The element aluminum has a first ionization potential of 5.99 eV.

The first ionization potential of nitrogen is 14.53 eV.

Cesium has a first ionization potential of 3.89 eV.

The first ionization potential of carbon is 11.26 eV.

In the gas phase, antimony has a first ionization potential of 8.61 eV as a free atom.

In the gas phase, Cm has a first ionization potential of 5.99 eV as a free atom.

The first ionization potential of the promethium atom is 5.58 eV.

Xenon's first ionization potential is 12.13 eV.

The first ionization potential of tungsten is 7.86 eV.

Tables give the first ionization potential of germanium as 7.90 eV.